Computed values

Ti2NbC (C2/m, No. 12); the RPA on formation and cohesion (on r2SCAN's orbitals); E_coh (RPA) 6.25 eV/atom
magnesium sulfate (Pnma, No. 62); the RPA on formation and cohesion (on r2SCAN's orbitals); E_coh (RPA) 4.44 eV/atom; formation energy in the random phase approximation -2.12 eV/atom [experiment: formation enthalpy = -1290 kJ/mol, or -2.22 eV/atom (powder, 298.15 K, HCl solution calorimetry by Ko and Daut); MgSO4 (phase not stated): cohesive energy = 4.668 eV per atom (from formation enthalpy)]